## B1 MnO, element: O
harmonic phonons (r²SCAN+U, with PBEsol+U's Born charges) results
lowest optical phonon at Γ (negative if imaginary) by r2SCAN+U: 240 cm⁻¹
highest phonon at Γ without the LO shift by r2SCAN+U: 286 cm⁻¹
lowest phonon among the waves that double the cell (negative if imaginary) by r2SCAN+U: 135 cm⁻¹
most imaginary phonon (negative, or 0 if there is none) by r2SCAN+U: 0 cm⁻¹
top of the phonon spectrum by r2SCAN+U: 532 cm⁻¹
mean phonon frequency by r2SCAN+U: 267 cm⁻¹
observed: highest zone-centre phonon 262.1 cm⁻¹ (rock salt, paramagnetic, 300 K, inelastic neutron scattering)